First-principles data

| crystal | space group | case | functional | remark | formation energy [eV per atom] | observed |
|---|---|---|---|---|---|---|
| Cs3Cu2CdCl9 | C2/m | - | r2SCAN+U+rVV10 | - | -1.51 | - |
| Co<sub>4</sub>Fe<sub>4</sub>Ge<sub>3</sub>Si | P-1 | - | HSE | doubtful: it includes the strain energy of another functional's geometry | -0.04 | - |
| ZrBi | P213 | - | r²SCAN | - | -0.47 | - |
| C<sub>12</sub>H<sub>12</sub>Br<sub>2</sub>MnN<sub>4</sub>O<sub>2</sub> | C2/c | - | r2SCAN+rVV10 | - | -0.16 | - |
| NbMn2 | I4/mmm | no spin | r2SCAN+rVV10 | - | 0.28 | NbMn2 (P63/mmc): formation enthalpy -45.2 kJ/mol (at 298 K, by drop calorimetry) |
| ErZrSbO5 | C2/m | - | r2SCAN+rVV10 | - | -3.13 | - |
| Cl<sub>6</sub>CsHPu | P1 | - | r2SCAN+rVV10 | - | -1.85 | - |
| Li<sub>3</sub>Pt<sub>7</sub> | C2/m | - | DFT-LDA | doubtful: it includes the strain energy of another functional's geometry | -0.41 | - |